First-principles data

r²SCANh predicts that bismuth pyrotitanate (Bi$_{2}$Ti$_{2}$O$_{7}$) in P2$_{1}$ has a static dielectric constant of 66.0. When Bi2Ti2O7 (Fd-3m) is measured, the static permittivity is 104.
r²SCAN+rVV10 gives InMg$_{7}$K$_{8}$OF$_{23}$ in P4mm a computed band gap of 4.82 eV.
r²SCAN+D4 predicts that tetragonal tungsten disilicide has an elastic constant C33 of 599 GPa, an elastic constant C44 of 225 GPa and an elastic constant C66 of 223 GPa. Measurements on WSi2 (I4/mmm) find a C33 of 552.3 GPa, a C44 of 211.6 GPa and a C66 of 217.5 GPa.
r2SCAN meta-GGA gives beta-Zr in Im-3m a mean Bader charge (Zr) of 0.00 e.
r2SCAN meta-GGA gives Ag$_{2}$SeF$_{6}$ in P4$_{2}$/mnm a distance to the next valence band of 0.00 eV.
r²SCAN+rVV10 predicts that Pd$_{3}$CaSr$_{2}$Sb$_{4}$ in P-4m2 (remark: metallic, and in good metals electrons carry most of the heat) has a longitudinal sound speed of 3.73 km/s, a transverse sound speed of 1.62 km/s, a mean sound speed of 1.83 km/s, a Debye temperature of 186 K and a minimum lattice thermal conductivity of 0.45 W/(m K).
r2SCAN meta-GGA predicts that Ca2HfSnN4 in P2/m has an elastic constant (C46) of -4.5 GPa.
PET-OMat-S (machine-learned potential) gives ordered LiBeP$_{0.5}$As$_{0.5}$ in P4mm a lowest optical phonon at the zone centre (negative if imaginary) of 160.5 cm⁻¹, a mean lattice thermal conductivity at 300 K of 6.393 W/(m K), a lattice thermal conductivity across the c axis at 300 K of 7.633 W/(m K), a lattice thermal conductivity along the c axis at 300 K of 3.913 W/(m K) and a mean lattice thermal conductivity at 300 K with a single isotope of each element of 6.414 W/(m K).
r²SCAN+rVV10 gives fcc krypton a bulk over shear modulus of 1.66, a longitudinal sound speed of 1.57 km/s, a transverse sound speed of 0.91 km/s, a mean sound speed of 1.01 km/s, a Debye temperature of 86 K and a minimum lattice thermal conductivity of 0.15 W/(m K). As measured, it has a Debye temperature of 72 K (solid, low temperature limit).
r²SCAN+U predicts that 12R-FeLiRb$_{2}$F$_{6}$ has a field gradient Vzz (Li) of 0.066 ×10²¹ V/m², a field gradient's asymmetry (Li) of 0.00, a quadrupole coupling size (Li) of 0.063 MHz and a highest NQR line (Li) of 0.032 MHz.
r²SCAN+rVV10 predicts that the 119Sn Mössbauer spectrum of InSnF3 in Cmcm has an isomer shift against CaSnO3 or SnO2 (Sn) of 2.93 mm/s, a quadrupole splitting (Sn) of 2.07 mm/s, a field gradient Vzz (Sn) of -25.0 ×10²¹ V/m² and a field gradient's asymmetry (Sn) of 0.06.
HSE06 hybrid DFT predicts that Al$_{2}$Co$_{9}$Y in P4/mbm has a computed band gap of 0.00 eV.
HSE06 hybrid DFT gives a vacant vanadium site (Va$_\text{V}$) in wolframite-type indium vanadate (remark: further charges may be stable) a transition level above valence band (0/-1) of 1.47 eV, a transition level below conduction band (0/-1) of 1.56 eV, a transition level above valence band (-1/-4) of 2.43 eV, a transition level below conduction band (-1/-4) of 0.61 eV, a transition level above valence band (-4/-5) of 2.44 eV and a transition level below conduction band (-4/-5) of 0.60 eV.
r²SCAN+U gives CoTi4(PO4)6 in R-3 an effective density of valence states at 300 K of 9.1e+19 per cm³, a distance to the next valence band of its spin of 0.11 eV and a distance to the valence top of the other spin of 0.02 eV.
r²SCAN with HSE06 band edges predicts that Ta replacing Al (Ta$_\text{Al}$) in sapphire (alumina) has an emission width at 300 K (hole capture at charge +1) of 0.80 eV.
r2SCAN meta-GGA gives Gd/InAs (100) an interface energy of -3.59 J/m².
r²SCAN+U gives vanadyl sulfate (VO(SO$_{4}$)) in P4 a formation energy of -1.91 eV/atom. In the lab, VO(SO4) (phase not stated) shows a formation enthalpy of -312.5 kcal/mol (298 K).
r2SCAN meta-GGA predicts that MnHgCu$_{2}$Se$_{4}$ in I-42m has an electrons per atom (filled shells, Cu 3d) of 9.6, a band centre from the Fermi level (filled shells, Cu 3d) of -2.25 eV, an electrons per atom (filled shells, Hg 5d) of 9.9, a band centre from the Fermi level (filled shells, Hg 5d) of -6.74 eV, an electrons per atom (filled shells, Mn 3d) of 5.3 and a band centre from the Fermi level (filled shells, Mn 3d) of -2.90 eV.
HSE06 hybrid DFT gives PuCd$_{3}$O$_{6}$ in R-3 a computed least direct gap of 2.52 eV.
r²SCAN shifted to the HSE06 gap gives EuK$_{2}$F$_{6}$ in Immm a computed onset above band gap of 0.01 eV, an onset of direct absorption at 10 per μm of 1.32 eV and an efficiency of an ideal solar cell 0.5 μm thick by direct absorption of 31.5 %.
r2SCAN meta-GGA gives NbLa$_{4}$As$_{2}$Te in P2/m a volume of 30.9 Å³/atom.
r2SCAN meta-GGA gives Y2CTe in P63/mmc a band centre from the Fermi level (filled shells, Te 5p) of -3.06 eV.
DD-RSH-CAM gives Na$_{2}$KPO$_{4}$ in I-42m a computed smallest direct gap of 9.343 eV.
r2SCAN meta-GGA predicts that Ga$_{2}$Pt$_{3}$ in P6$_{3}$/mmc has a wavelength (dip in reflectance) of 690 nm and a reflectance (dip in reflectance) of 51 %.
r2SCAN meta-GGA gives Zr4Ir7Sn6 in Im-3m a formation energy of -0.57 eV/atom.
r²SCAN + spin-orbit coupling gives p-type conduction in Sn$_{3}$In$_{4}$O$_{12}$ in P1 (remark: The holes are so heavy that they may hop rather than move in bands, which the calculation assumes) a highest power factor over relaxation time (300 K) of 10 ×10¹⁰ W/(m K² s), a highest power factor over relaxation time (600 K) of 11 ×10¹⁰ W/(m K² s) and a highest power factor over relaxation time (900 K) of 10 ×10¹⁰ W/(m K² s).
HSE06 hybrid DFT gives Rb3MnO4 in C2 a sizes of the largest moments within atomic spheres (Mn) of 1.58 μB.
HSE06 hybrid DFT gives Ti$_{3}$CN$_{2}$ in P-3m1 a computed band gap of 0.00 eV.
r²SCAN with HSE06 band edges gives K on Ba's site in BaZn2(AsO4)2 in P21/c (in the growth that favours it most) a formation energy with Fermi level in mid gap of 0.50 eV.
r²SCAN+rVV10 gives a (001)-oriented ordered AgGaTe$_{1.5}$S$_{0.5}$ surface in C2 (outermost layer half a layer of Te, subsurface Ag, from the bulk band edges) a surface ionization energy of 5.71 eV.
r2SCAN meta-GGA predicts that IrRh$_{2}$Hf in P4/mmm has an elastic constant (C11) of 384 GPa, an elastic constant (C12) of 213 GPa, an elastic constant (C13) of 186 GPa, an elastic constant (C33) of 396 GPa, an elastic constant (C44) of 178 GPa and an elastic constant (C66) of 187 GPa.
r2SCAN meta-GGA predicts that GaIr$_{2}$Ni$_{8}$ in C2/m has an electrons per atom (filled shells, Ni 3d) of 8.8, a band centre from the Fermi level (filled shells, Ni 3d) of -2.17 eV, an electrons per atom (filled shells, Ir 5d) of 8.0, a band centre from the Fermi level (filled shells, Ir 5d) of -3.75 eV, an electrons per atom (filled shells, Ga 4s) of 1.3 and a band centre from the Fermi level (filled shells, Ga 4s) of -7.79 eV.